cyclodecasulfur (elemental sulfur)
functional: rev-vdW-DF2
volume: 25.0 Å³/atom
experiment: S (Fddd): volume = 25.32 Å³/atom (diffraction)

CaFe₂(PO₄)₂(OH) (space group Pbam)
functional: r²SCAN+U
energy above hull: 0.0 meV/atom
density: 3.59 g/cm³
experiment: density = 3.615 g/cm³ (melonjosephite, X-ray cell)

ZrTi₂Nb₂N₅ (space group I4mm)
functional: PET-OMAD-S (machine-learned potential)
remark: without LO-TO splitting
highest zone-center phonon: 617 cm-1

Mg2GaAl2 (space group P2/m)
functional: DFT-PBEsol
formation energy: -0.03 eV/atom

Nb₃V₃Sn₂ (space group R32)
functional: DFT-r2SCAN
nearest neighbours (Nb–V): 2.58 Å
nearest neighbours (V–Sn): 2.86 Å

ScAsO4 (space group Cmcm)
functional: DFT-r2SCAN
static dielectric constant: 11.6

Pnma SrIn2O4(100) on R-3m RbLuO2(0001)
functional: r²SCAN+rVV10 with HSE06 band edges
valence offset (film less substrate): -0.627 eV
conduction offset (film less substrate): -2.31 eV

LaNiZnSn₂ (space group P4/nmm)
functional: DFT-r2SCAN
unscreened plasma energy of free electrons: 4.06 eV
least unscreened plasma energy over polarisations: 2.57 eV
lowest plasmon: 13.43 eV
sunlight absorbed by an opaque piece: 45 %
daylight through a 10 nm film: 25 %
width of hyperbolic range: 0.00 eV

LiIn₃Cl₄ (space group Pmn2₁)
functional: r²SCAN+rVV10
electrons per atom (filled shells, In 5s): 1.7
band centre from the valence band top (filled shells, In 5s): -2.88 eV
electrons per atom (filled shells, In 5p): 1.0
electrons per atom (filled shells, Cl 3p): 5.5
band centre from the valence band top (filled shells, Cl 3p): -3.27 eV

(110) Os₂TiAl surface (space group Fm-3m)
functional: DFT-PBEsol
work function: 4.84 eV

ordered Y₂Se₀.₅S₂.₅ (space group P-1)
functional: DFT-HSE06
remark: doubtful: it includes the strain energy of another functional's geometry
energy of mixing from Y2Se3 and Y2S3 in the C2/c structure: -4.579 meV/atom

TlAgF₄ (space group Cmmm)
functional: DFT-r2SCAN
electrons per atom (filled shells, Tl 6s): 0.7
band centre from the valence band top (filled shells, Tl 6s): -6.75 eV
electrons per atom (filled shells, Tl 6p): 0.5
band centre from the valence band top (filled shells, Tl 6p): -4.84 eV
electrons per atom (filled shells, Ag 4d): 9.9
band centre from the valence band top (filled shells, Ag 4d): -0.81 eV